DFT results

| crystal | symmetry | case | functional | remark | result | observed |
|---|---|---|---|---|---|---|
| UMgOs₂ | Fm3̄m, cubic | - | DFT-PBE | - | magnetic moment 0.21 μB/atom | - |
| MgFeF₆ | C2/m, monoclinic | - | r2SCAN+U | - | density 3.29 g/cm³ | - |
| Hf3ZrN4 | Pm-3m | - | DFT-PBE | - | density 11.96 g/cm³; energy above competing phases 5 meV/atom; cohesive energy 7.50 eV/atom; states at Fermi level 0.33 per eV per atom | - |
| CsNbN₂ | I4̄2d, tetragonal | - | DFT-r2SCAN | - | volume 21.2 Å³/atom | - |
| ferroelectric lithium metaniobate(112̄0) surface | R3c, rhombohedral | 7.7 Å slab | DFT-PBE | - | surface electron affinity 4.36 eV | LiNbO3 (R3c): surface electron affinity 1.5 eV |
| Y₂GeI₂ | P3̄m1, trigonal | - | DFT-HSE06 | - | computed least direct gap 0.99 eV | - |
| matlockite-type strontium fluoride chloride | P4/nmm, tetragonal | - | r2SCAN+rVV10 | - | volume 19.4 Å³/atom | volume 19.74 Å³/atom (diffraction) |
| YB3O6 | P63/m | - | DFT-r2SCAN | without LO-TO splitting | highest zone-center phonon 1516 cm-1 | - |
| KAs₄O₆I | P6/mmm, hexagonal | - | DFT-r2SCAN | - | electronic permittivity 4.10 | - |
| ordered AlP₀.₂₅Sb₀.₂₅As₀.₅ | I4̄, tetragonal | biaxial ε∥ = +1.6%, (110) plane | DFT-r2SCAN | - | volume 24.3 Å³/atom | - |
| Mn₃P₄ | C2/m, monoclinic | - | DFT-r2SCAN | - | largest atomic moment 2.44 μB; magnetisation 0.00 T; size of the spin polarisation at Fermi level 0.0 %; lead of parallel spins over the best other order -45 meV per magnetic atom | - |
| Bi₂Ge₃Te₆ | R3̄m, rhombohedral | compare: mixture | DFT-PBE | - | band gap in PBE 0.77 eV | band gap 0.24 eV (0 K) |
| Mg₇Pt₂C | I4/mmm, tetragonal | - | r2SCAN, for the best-conducting or the mean polarisation | - | energy of the lowest plasmon for the best-conducting or the mean polarisation 8.81 eV | - |
| Hg₂UO₄ | Cmmm, orthorhombic | - | r2SCAN+rVV10 | - | volume 19.2 Å³/atom | - |
| Mn₂FeZn | P4/nmm, tetragonal | double counting: fixed, kelvin: 600 | PBEsol+DMFT at 600 K with a fixed double counting | - | magnetic ions' share of the states at the poorer edge of the gap by DMFT, taken as 0 if there is no gap or a wide band sets it 0.0 % | - |
| hexagonal tungsten monocarbide | P6̄m2, hexagonal | under 7.5 GPa | DFT-PBE | - | density of states within about 0.2 eV of the Fermi level 0.142 states/eV per atom; Drude plasma energy (mean over directions) 3.343 eV; Drude plasma energy (in the basal plane) 3.381 eV; Drude plasma energy (along c) 3.265 eV; resistivity times mean free path, ρλ (mean over directions) 24.70 10⁻¹⁶ Ω m²; resistivity times mean free path, ρλ (in the basal plane) 23.41 10⁻¹⁶ Ω m² | - |
| Be2GaPTe2 | P3m1 | - | DFT-r2SCAN | - | formation energy -0.47 eV/atom | - |
| rock-salt NaCl | Fm-3m | - | DFT-r2SCAN | - | computed smallest direct gap 5.988 eV | band gap 8.97 eV |
| CaHgGe | P6₃mc, hexagonal | - | DFT-r2SCAN | - | shear modulus 35 GPa; Young's modulus 87 GPa | - |
| K₂Np₃O₁₀ | I4/mmm, tetragonal | - | DFT-r2SCAN | - | density 7.10 g/cm³; cohesive energy 5.66 eV/atom | - |
| Li₃Mn₂SnAs | Imma, orthorhombic | - | DFT-r2SCAN | - | formation energy -0.44 eV/atom | - |
| α-gallium mononitride | - | under 3 GPa | GW (G0W0@PBE) | - | computed band gap 3.25 eV | GaN (P63mc) at ambient pressure: band gap 3.34 eV |
| KTl₂AlF₆ | Fm3̄m, cubic | - | DFT-HSE06 | - | computed band gap 5.86 eV | - |
| Li₂Cu₂ThS₄ | R3̄m, rhombohedral | - | DFT-HSE06 | - | computed least direct gap 1.57 eV | - |